[r²SCAN+U] Ga2VMoO6 (C2/c), at 600 K: single-grain lattice thermal conductivity κl (a axis, 100 nm grain) = 4.7 W/(m K), lattice thermal conductivity κL of an individual 100 nm crystallite along the b axis = 3.8 W/(m K), κL along c in a single 100 nm grain = 4.6 W/(m K)
[r2SCAN] Ag2SeO3 (P21/c, No. 14): effective mass of electrons = 0.95 m_e
[r2SCAN] Li4YPu3S8 (R-3m): magnetic moment = 0.94 μB per atom
[r2SCAN] Fe4Zn intermetallic (Fmmm, No. 69): dNN(Fe–Fe) = 2.48 Å, dNN(Zn–Zn) = 2.49 Å
[r²SCAN+rVV10 shifted to the HSE06 gap] C16H22N8O (C2, No. 5): static refractive index n(0) = 1.76, ion-clamped dielectric constant = 3.08, index of refraction n for 589 nm light = 1.81, Δn (long-wavelength limit) = 0.347, double refraction for 589 nm light = 0.399, Abbe value = 19
[r2SCAN] La5Ir2Sn intermetallic (I4/mcm, No. 140): number of 5s electrons per tin atom in filled states = 1.4, Sn 5s-band center vs. EF (occupied states) = -7.10 eV, number of 5p electrons per tin atom in filled states = 3.0, Sn 5p-band center vs. EF (occupied states) = -1.66 eV
[CHGNet 0.3.0 (machine-learned potential)] Ru3Ni (Pmm2), +1.5% biaxial strain in the (001) plane: cell volume per atom = 13.4 A^3/atom
[r2SCAN] V5Ru2Ir (I4/mmm): V spin moment magnitude (with SOC) = 0.68 Bohr magnetons, Ru spin moment magnitude (with SOC) = 0.19 Bohr magnetons, total spin magnetization with SOC = 1.59 μB per formula unit
[r2SCAN] magnesium molybdenum iridium boride (Mg2MoIr5B2) (P4/mbm, No. 127): ρλ along the worst axis = 39.6 ×10⁻¹⁶ Ω m²
[r2SCAN] BaPt2ZnSn intermetallic (I-4m2, No. 119): σ_abs/V for a small spherical nanoparticle in water at λ = 400–700 nm = 23 μm²/μm³, σ_abs/V for a small spherical nanoparticle in water at λ = 700–1350 nm = 6.6 μm²/μm³
[r2SCAN] Ba2VN3 (Cmce), at 600 K: median speed of heat-carrying phonons along the lowest-κ direction = 1.8 km/s, median lifetime of the phonons responsible for heat conduction along the hardest heat-flow direction = 4.4 ps
[vdW-DF2] V2Ag (Fmmm): near-Fermi-level density of states (DOS, window half-width ≈ 0.2 eV) = 0.923 states/eV per atom, average vF = 2.887 10⁵ m/s, isotropically averaged Drude plasma energy = 4.544 eV, (ρλ)_avg over directions = 9.731 10⁻¹⁶ Ω m²
[r²SCAN+U] orthorhombic Ca3Mn2O7 (Cmc21, No. 36): magnetic moment = 0.00 μB per atom
[PBEsol] hafnium titanium nitride (HfTiN2) (Pmmn, No. 59) (remark: without LO-TO splitting): highest phonon wavenumber at q = 0 (without LO–TO splitting) = 578 1/cm
[r2SCAN] CrSiAsO (Pmc21), at 600 K: phonon thermal conductivity = 1.4 W/(m K), lattice contribution to thermal conductivity in the isotopically pure limit = 1.4 W/(m K), phonon thermal conductivity for a grain size of 100 nm = 1.2 W/(m K), lattice thermal diffusivity (D_lat) = 0.55 mm²/s, volumetric specific heat at constant volume = 2.45 MJ/(m³ K), anharmonic phonon linewidth as a percentage of phonon frequency (weighted by heat capacity) = 5.3
[r²SCAN+rVV10 with HSE06 band edges] Ba2ZnSb2(010) (Ibam)/Sc2O3(100) (Ia-3) heterojunction: valence band discontinuity ΔEv (positive if higher in Ba2ZnSb2) = 4.15 eV
[HSE06] La6NiGe2S14 (P3, No. 143): calculated direct gap Eg^dir = 2.90 eV
[r2SCAN] scandium manganese silicide (ScMnSi) (P-62m, No. 189): B0 = 97 GPa
[AMSET without the carriers' screening of phonons (r²SCAN's bands fitted to HSE06's, with spin-orbit coupling)] magnesium cadmium zinc oxide (MgCd2ZnO4) (Imma, No. 74): fraction of hole scattering due to polar phonons in the pure crystal at 900 K = 98 %, AMSET p-type PF_best/PF_worst at 900 K and the optimal doping for the best axis = 1.1, p-type PF_max (AMSET, best axis, 900 K) = 16.7 μW/(cm K²), electrical conductivity σ computed with AMSET for 10¹⁹ cm⁻³ hole doping at 900 K = 3 S/cm, hole mobility at p = 10¹⁹ cm⁻³ and 900 K (AMSET) = 2 cm²/(V s)
[r²SCAN+U] barium gadolinium molybdenum oxide (Ba2GdMoO6) (C2/m, No. 12), (001) slab, O-terminated, with 2 Ba beneath, from the bulk band edges: surface ionization potential (IP) = 2.50 eV
[revTPSS] In4Te3 (Pnnm): formation enthalpy = -0.24 eV per atom; vs experiment: formation enthalpy -235.5 kJ/mol (powder, 298.15 K, bomb calorimetry of the reaction with Te to InTe)
[r²SCAN with HSE06 band edges] 2H-SiC (P63mc), P on C's site (remark: further charges may be stable): trap level Et − Ev (+/0) = 3.12 eV, trap depth Ec − Et (+/0) = 0.05 eV; vs experiment: SiC (4H, P63mc): defect level below the conduction band 0.12 eV (for P, donor, cubic site); SiC (6H, P63mc): defect level below the conduction band 70 meV (for P, donor, one of two levels)
[r²SCAN+rVV10] Rb2PoCl6 (Fm-3m): E_hull = 0.0 meV atom⁻¹, E_coh per atom = 2.97 eV per atom, mass per unit volume = 3.65 g/cm3, formation energy with SOC = -1.577 eV per atom
[r2SCAN] ScTiGa intermetallic (P4/nmm, No. 129): magnon band width = 409 meV